CsV2I8 in P-1
functional: r²SCAN+U+rVV10
E_hull: 108 meV/atom
electronic density of states at the Fermi level N(E_F): 0.58 per eV per atom
unrenormalized Sommerfeld coefficient γ_0: 15.0 mJ/(mol K²)
calculated density: 4.48 g/cm3
formation energy with SOC: -0.655 eV/atom

Be2SiO4 in I-42d
functional: r²SCAN, harmonic
r2SCAN ratio of the top to the bottom of the first phonon gap (1 if gapless): 1
E_ZPE (r2SCAN): 110.3 meV/atom
entropy of lattice vibrations at 298 K at the r2SCAN level: 60.2 J/(mol K)
experiment: Be2SiO4 (R-3): standard entropy 63.4 J/(mol K) (298.15 K, evaluated table of thermochemical data)

NiCo4S8 in F-43m
functional: r²SCAN
E_hull: 52 meV/atom
E_coh: 4.08 eV/atom
electronic density of states at the Fermi level N(E_F): 0.43 per eV per atom
unrenormalized Sommerfeld coefficient γ_0: 13.1 mJ/(mol K²)
calculated density: 4.53 g/cm3

Hf5Al2C3 in R-3m
functional: r²SCAN
E_hull: 10 meV/atom
E_coh: 7.03 eV/atom
electronic density of states at the Fermi level N(E_F): 0.24 per eV per atom
unrenormalized Sommerfeld coefficient γ_0: 5.6 mJ/(mol K²)
calculated density: 10.35 g/cm3
formation energy with SOC: -0.848 eV/atom

Ti2CrRh in P4/mmm
functional: r²SCAN
E_hull: 30 meV/atom
E_coh: 5.04 eV/atom
electronic density of states at the Fermi level N(E_F): 0.49 per eV per atom
unrenormalized Sommerfeld coefficient γ_0: 4.64 mJ/(mol K²)
calculated density: 7.25 g/cm3

vacancy-ordered double perovskite Cs2WCl6 in Fm-3m
functional: r²SCAN+U+rVV10
heat capacity at 50 K and constant volume: 97.2 J/(mol K)
heat capacity at 100 K and constant volume: 158.4 J/(mol K)
heat capacity at 200 K and constant volume: 200.7 J/(mol K)
heat capacity at 298 K and constant volume: 213.3 J/(mol K)
heat capacity at 600 K and constant volume: 221.4 J/(mol K)
heat capacity at 1000 K and constant volume: 223.2 J/(mol K)

Ag2HgSnTe4 in I-4
functional: r²SCAN+rVV10, harmonic
r2SCAN ratio of the top to the bottom of the first phonon gap (1 if gapless): 1.17
E_ZPE (r2SCAN): 17.9 meV/atom
entropy of lattice vibrations at 298 K at the r2SCAN level: 399.2 J/(mol K)

Ca2Pt4SnSb3 in P-4m2
functional: r²SCAN
E_hull: 93 meV/atom
E_coh: 4.56 eV/atom
electronic density of states at the Fermi level N(E_F): 0.48 per eV per atom
unrenormalized Sommerfeld coefficient γ_0: 11.3 mJ/(mol K²)
calculated density: 9.93 g/cm3
formation energy with SOC: -0.749 eV/atom

Cu2MnSnTe3S in Cm
functional: r²SCAN+rVV10
phonon entropy S_ph(50 K): 54.4 J/(mol K)
phonon entropy S_ph(100 K): 132.0 J/(mol K)
phonon entropy S_ph(200 K): 245.6 J/(mol K)
phonon entropy S_ph(298 K): 320.0 J/(mol K)
phonon entropy S_ph(600 K): 456.0 J/(mol K)
phonon entropy S_ph(1000 K): 556.8 J/(mol K)

Sc4MgIr5 in P4/mmm
functional: r²SCAN
E_hull: 4 meV/atom
E_coh: 6.34 eV/atom
electronic density of states at the Fermi level N(E_F): 0.22 per eV per atom
unrenormalized Sommerfeld coefficient γ_0: 5.2 mJ/(mol K²)
calculated density: 11.96 g/cm3
formation energy with SOC: -0.973 eV/atom

NiCu4Zn15 in P4/mmm
functional: r²SCAN
E_hull: 49 meV/atom
E_coh: 2.19 eV/atom
electronic density of states at the Fermi level N(E_F): 0.21 per eV per atom
unrenormalized Sommerfeld coefficient γ_0: 9.8 mJ/(mol K²)
calculated density: 8.27 g/cm3

Ba3TiP3 in Cmce
functional: r²SCAN+rVV10
E_hull: 34 meV/atom
E_coh: 4.45 eV/atom
electronic density of states at the Fermi level N(E_F): 0.49 per eV per atom
unrenormalized Sommerfeld coefficient γ_0: 8.12 mJ/(mol K²)
calculated density: 4.29 g/cm3

TaNiZn in Pmma
functional: r²SCAN
E_hull: 70 meV/atom
E_coh: 4.86 eV/atom
electronic density of states at the Fermi level N(E_F): 0.44 per eV per atom
unrenormalized Sommerfeld coefficient γ_0: 3.09 mJ/(mol K²)
calculated density: 12.17 g/cm3
formation energy with SOC: -0.170 eV/atom

NbCoSi in P4/nmm
functional: r²SCAN
E_hull: 45 meV/atom
E_coh: 5.92 eV/atom
electronic density of states at the Fermi level N(E_F): 0.42 per eV per atom
unrenormalized Sommerfeld coefficient γ_0: 2.94 mJ/(mol K²)
calculated density: 7.46 g/cm3

perovskite ScCrO3
functional: r²SCAN+U
phonon entropy S_ph(50 K): 2.5 J/(mol K)
phonon entropy S_ph(100 K): 13.0 J/(mol K)
phonon entropy S_ph(200 K): 46.0 J/(mol K)
phonon entropy S_ph(298 K): 78.0 J/(mol K)
phonon entropy S_ph(600 K): 151.0 J/(mol K)
phonon entropy S_ph(1000 K): 211.5 J/(mol K)

Ti8NiPd3 in P4/mmm
functional: r²SCAN
E_hull: 3 meV/atom
E_coh: 4.94 eV/atom
electronic density of states at the Fermi level N(E_F): 0.61 per eV per atom
unrenormalized Sommerfeld coefficient γ_0: 17.2 mJ/(mol K²)
calculated density: 6.76 g/cm3

co-substituted FeSn2 (Ag on 2/8 Fe sites, In on 6/16 Sn sites)
functional: r²SCAN
relative volume change upon formation from the pure elements: -9.67 %
formation enthalpy: 0.0630 eV/atom
formation energy relative to competing phases: 0.0740 eV/atom

V in Pm-3n
functional: PBEsol+DMFT
γ_el: 2.977 mJ/(mol K²)
experiment: V (Im-3m): Sommerfeld coefficient 9.26 mJ/(mol K²) (low-temperature calorimetry)

LiCaAlSi2 in I-4m2
functional: r²SCAN
E_hull: 0.0 meV/atom
E_coh: 3.72 eV/atom
electronic density of states at the Fermi level N(E_F): 0.23 per eV per atom
unrenormalized Sommerfeld coefficient γ_0: 2.70 mJ/(mol K²)
calculated density: 2.33 g/cm3

BaRuO3 in P63mc, +3% biaxial strain in the (10-10) plane, other dimensions held
functional: PBEsol+DMFT
γ_el: 17.175 mJ/(mol K²)

B5N4P in I-4
functional: PBEsol
molar heat capacity at constant pressure and 300 K: 103.7 J/(mol K)
entropy at 298.15 K: 48.98 J/(mol K)
static refractive index n(0) averaged over directions: 2.417
refractive index difference n_e − n_o: -0.012

Nb6CoRh in Pm-3
functional: PBEsol+DMFT
γ_el: 19.472 mJ/(mol K²)

a-SiBON (35.6 at.% Si, 6.8 at.% B, 9.8 at.% O and 47.8 at.% N)
functional: r²SCAN+rVV10
remark: a learned potential made the glass
lattice vibrational entropy at room temperature: 1.194 k_B per atom
zero-point energy: 115 meV/atom

amorphous Si82Na12Ca6 oxide
functional: r²SCAN+rVV10
remark: a learned potential made the glass
lattice vibrational entropy at room temperature: 1.85 k_B per atom
zero-point energy: 98.6 meV/atom